[evGW0@r2SCAN] wurtzite InAs (P6₃mc), uniaxial strain ∥ [0001]: -0.8%: calculated smallest direct gap = 0.419 eV [experimental value: InAs (wurtzite, P63mc): band gap = 0.48 eV (nanostructure, 10 K, polarized photocurrent spectroscopy)]
[r2SCAN] ScMnCu4Zn2 (P4/mmm): Fermi-level density of states = 0.43 per eV per atom
[r2SCAN] LiGdYbS₃ (C2/m): EFG Vzz (Li) = -0.13 ×10²¹ V/m², Li-site field-gradient asymmetry parameter = 0.55, Li quadrupolar coupling constant CQ (absolute value) = 0.128 MHz, highest nuclear quadrupole resonance frequency of lithium = 0.067 MHz, EFG Vzz (Gd) = -1.34 ×10²¹ V/m², Gd-site field-gradient asymmetry parameter = 0.71
[r2SCAN] BaSr₃Zr₄O₁₂ (Pm): Pugh's ductility index (B/G) = 1.83, longitudinal sound velocity = 6.98 km s⁻¹, transverse elastic wave velocity vt = 3.93 km s⁻¹, average acoustic velocity = 4.37 km s⁻¹, θ_Debye = 538 K, glass limit of κ_lat = 1.4 W m-1 K-1
[r2SCAN+U] CuZnCoF6 (C2/c): number of electrons in occupied 3d states per Cu atom = 9.1, occupied Cu 3d band center relative to the valence band maximum = -1.99 eV, number of electrons in occupied 3d states per Zn atom = 9.9, occupied Zn 3d band center relative to the valence band maximum = -4.49 eV, number of electrons in occupied 3d states per Co atom = 7.1, occupied Co 3d band center relative to the valence band maximum = -2.42 eV
[r2SCAN+rVV10] Fr₃ScS₃ (C2/m): EFG Vzz (Sc) = 3.51 ×10²¹ V/m², Sc-site field-gradient asymmetry parameter = 0.28, Sc quadrupolar coupling constant CQ (absolute value) = 18.7 MHz, highest nuclear quadrupole resonance frequency of scandium = 3.97 MHz
[rVV10] SnReSe4 (C2/m): electronic DOS in a window of about ±0.2 eV centered on the Fermi energy = 0.614 states/eV per atom, spin polarization ratio near the Fermi energy = 32.71 %, largest on-site spin moment = 0.951 μ_B
[r2SCAN] TiIrBi (F-43m): lowest optical-branch frequency at the BZ center (negative for an imaginary mode) = 164.0 cm⁻¹, lattice thermal conductivity at 300 K, averaged over x, y and z = 12.05 W m-1 K-1, average lattice thermal conductivity of the isotopically pure crystal at 300 K = 12.17 W m-1 K-1
[r2SCAN] Hg3Te2Cl2 (I213): one-third of the trace of the high-frequency dielectric tensor = 6.356, polarization-averaged long-wavelength refractive index = 2.521, double refraction (ne − no) = 0.000 [experimental value: refractive index = 2.68 (at 700 nm, measured dispersion)]
[r2SCAN] (12̄2)-oriented Ta₈Nb₃W₂ surface (P1̄): γ_surf = 2.62 J m-2
[HSE12s] MoNi7 (P-6m2), +1% biaxial strain in the (0001) plane: electronic DOS in a window of about ±0.2 eV centered on the Fermi energy = 0.593 states/eV per atom, energy relative to the unstrained structure = 2.756 meV atom⁻¹, avg. in-plane stress (+ = tension) = 3.931 GPa
[PBEsol] CuBC₄N₄ (P4̄3m), Sc_{Cu}, 1-in-4 replacement: net μ_spin per cell = 2 μ_B, largest on-site spin moment = 0.503 μ_B
[r2SCAN] BaAg₂SiSe₄ (I222) (remark: signs depend on the cell's orientation): second-order NLO tensor element d14 = 8.67 pm/V
[HSE06] Hf₂RuPdSb₂ (I4̄2d): calculated band gap = 1.13 eV
[r2SCAN+rVV10] (113)-oriented Mg₂SeS surface (P4̄m2): γ_surf = 0.86 J m-2
[r2SCAN+rVV10] In₄As₃P (Pmm2): average on-site IFC (In) = 134 N/m, average on-site IFC (As) = 156 N/m, average on-site IFC (P) = 157 N/m
[r2SCAN+D3(BJ)] P₂SSe₂ (C2/m): lowest optical-branch frequency at the BZ center (negative for an imaginary mode) = -79.88 cm⁻¹
[r2SCAN] Cs₃ZrF₇ (Cm): average Bader volume of Cs = 36.7 Å^3, average Bader volume of Zr = 9.6 Å^3, average Bader volume of F = 16.6 Å^3
[r2SCAN] C15 TiCr₂: average on-site IFC (Ti) = 171 N/m, average on-site IFC (Cr) = 207 N/m
[r2SCAN] Co₂CrSi (Fm3̄m): unscreened Drude plasma frequency ħω_p = 3.06 eV, first (lowest) plasmon energy = 21.39 eV, total solar absorptance of an opaque surface = 52 %, luminous transmittance of a 10 nm thick film = 24 %, avg. Im ε_inter for λ from 800 to 2500 nm = 20
[r2SCAN+U] SrNiF4 (P21/c): dNN(Ni–F) = 1.98 Å, dNN(Sr–F) = 2.39 Å
[r2SCAN] Ni₅Zn (P6̄2m): spectral width of the hyperbolic regime = 0.00 eV, avg. Im ε_inter for λ from 800 to 2500 nm = 42
[r2SCAN+rVV10 with HSE06 band edges] Fm-3m Rb2Se(111) on Fm-3m K2Te(111): valence-band edge of Rb₂Se above that of K₂Te = -0.287 eV, conduction-band edge of Rb₂Se above that of K₂Te = -0.437 eV
[r2SCAN+rVV10] C22H30O6S2 (P-1): average Bader volume of C = 9.2 Å^3, average Bader volume of H = 6.6 Å^3, average Bader volume of O = 16.4 Å^3, average Bader volume of S = 6.7 Å^3